Q: What does r²SCAN, from the Fermi surface give for monoclinic gold cadmium silicide (Au₅CdSi) (Cm)?
A: The directionally averaged Drude plasma energy is 5.73 eV.

Task: estimate the r²SCAN, from the Fermi surface result for PaTcGe (Pnma).
Answer: directionally averaged Drude plasma energy 1.64 eV

Q: What does r²SCAN+rVV10, from the Fermi surface give for InBi (P4/nmm)?
A: The directionally averaged Drude plasma energy is 3.59 eV.

Task: estimate the r²SCAN, from the Fermi surface result for monoclinic tantalum disulfide (P2₁/m).
Answer: directionally averaged Drude plasma energy 2.23 eV
Experimentally, TaS2 (P63/mmc) has a plasma energy of 2.98 eV (single crystal, in the basal plane, in-plane reflectivity).

Task: estimate the r²SCAN, from the Fermi surface result for tetragonal scandium molybdenum silicide (ScMoSi) (P4/nmm).
Answer: directionally averaged Drude plasma energy 4.21 eV

Q: What does r²SCAN, from the Fermi surface give for hexagonal Li-Sr-Ag compound LiSrAg₂ (P6₃/mmc)?
A: The directionally averaged Drude plasma energy is 4.81 eV.